Calculated properties

1. Ge2IrLaMg in No. 119: PET-MAD-S 1.6 (machine-learned potential) bulk modulus 93 GPa
2. kesterite Cu2ZnSiS4 in I-4: WC bulk modulus 96 GPa
3. NiP2Ti in No. 62: DFT (r2SCAN) bulk modulus 154 GPa
4. CaO3Si in No. 15: DFT (r2SCAN) bulk modulus 80 GPa; vs measured: bulk modulus = 86 GPa (single crystal, single-crystal X-ray diffraction in a diamond-anvil cell to 9.94 GPa)